Simulation summary

At the r²SCAN+rVV10 level, Fe₇Ge [Im-3m, No. 229] shows a volume of 11.8 Å^3/atom. According to DFT (PBEsol), Eu₃TiPt₄ [P4/mmm, No. 123] has a volume of 20.0 Å^3/atom. According to DFT (PBEsol), CuSn₂Te₃ [Immm, No. 71] has a volume of 26.5 Å^3/atom. According to r²SCAN+rVV10, YS₂ [P2₁/c, No. 14] has a volume of 20.0 Å^3/atom. According to DFT (r2SCAN), Rb₃DyV₂O₈ [P-3m1, No. 164] has a volume of 17.5 Å^3/atom. At the optB88-vdW level, AsSBr [P-1] shows a volume of 25.6 Å^3/atom. According to PET-MAD-S 1.6 (machine-learned potential), CsRbCu2F6 [I422] has a volume of 15.3 Å^3/atom. At the DFT (r2SCAN) level, AcC₂ [I4/mmm, No. 139] shows a volume of 19.0 Å^3/atom. At the hybrid DFT (HSE06) level, ScB₃N₄ [Amm2, No. 38] (Ima2 order) shows a volume of 8.1 Å^3/atom. At the hybrid DFT (HSE06) level, ZrPdAg [P4/nmm, No. 129] shows a volume of 18.3 Å^3/atom. At the hybrid DFT (HSE06) level, Fe₅Pt₄Mn [P4/mmm, No. 123] shows a volume of 14.3 Å^3/atom. At the DFT (r2SCAN) level, LiHSe [R3m, No. 160] (remark: doubtful: it relaxed to a cell whose proportions differ from the given one's by over 8%) shows a volume of 18.7 Å^3/atom. According to DFT (PBEsol), BeGeAs2 [I-42d] has a volume of 19.6 Å^3/atom. According to DFT (r2SCAN), Ag₅Au₇ [C2/m, No. 12] has a volume of 17.4 Å^3/atom. According to DFT (r2SCAN), NiPdPt₂ [R3m, No. 160] has a volume of 14.3 Å^3/atom. According to r²SCAN+rVV10, BiSc2AlTe5 [Pm] has a volume of 32.7 Å^3/atom. According to DFT (r2SCAN), Hf₂Pd₂Au [I4/mmm, No. 139] has a volume of 17.9 Å^3/atom. According to DFT (r2SCAN), TiVO₄ [I4₁md, No. 109] has a volume of 10.2 Å^3/atom. At the DFT (r2SCAN) level, Ta₃W₅Mo₄ [C2/m, No. 12] shows a volume of 16.2 Å^3/atom. At the DFT (r2SCAN) level, Y4MnOS6 [P63mc] shows a volume of 19.5 Å^3/atom. At the DFT (r2SCAN) level, Tb₂Ni₁₂P₇ [P-6, No. 174] shows a volume of 12.2 Å^3/atom. At the DFT (r2SCAN) level, Al₂S₃ [R-3c, No. 167] shows a volume of 17.2 Å^3/atom. According to DFT (r2SCAN), Zr2Nb3CrN6 [P3m1] (no spin) has a volume of 10.8 Å^3/atom. At the AM05 level, Ba₂Ag₂S₂Se [C2/m, No. 12] (+3% biaxial strain in the (001) plane) shows a volume of 29.5 Å^3/atom. According to DFT (r2SCAN), Ba₃InGa₂O₈ [C2/m, No. 12] has a volume of 15.8 Å^3/atom. At the GFN1-xTB (tight binding) level, ZrSe₃ [P2₁/m, No. 11] (+0.8% uniaxial strain along [001]) (remark: doubtful: it relaxed to a cell whose proportions differ from the given one's by over 8%) shows a volume of 22.1 Å^3/atom. In experiments on unstrained ZrSe3 (P21/m), the volume is 23.89 Å³/atom (diffraction). According to DFT (PBEsol), Ru₂CuAl₃ [Cmmm, No. 65] (at 7.5 GPa) has a volume of 12.6 Å^3/atom. According to PET-OMat-S (machine-learned potential), KRbLaYTe₄ [P2/m, No. 10] (+1.6% biaxial strain in the (001) plane) has a volume of 39.8 Å^3/atom. At the DFT (PBEsol) level, Ti₃GaC [Pm-3m, No. 221] shows a volume of 14.0 Å^3/atom. According to TM, ordered CaZr₀.₅Ti₀.₅O₃ [P4/mmm, No. 123] has a volume of 12.9 Å^3/atom. According to DFT (r2SCAN), BaAl2P2 [P21/m] has a volume of 24.2 Å^3/atom. According to r²SCAN+SOC, YTe [P4/nmm, No. 129] has a volume of 29.2 Å^3/atom. In the lab, YTe (Fm-3m) shows a volume of 28.57 Å³/atom (diffraction).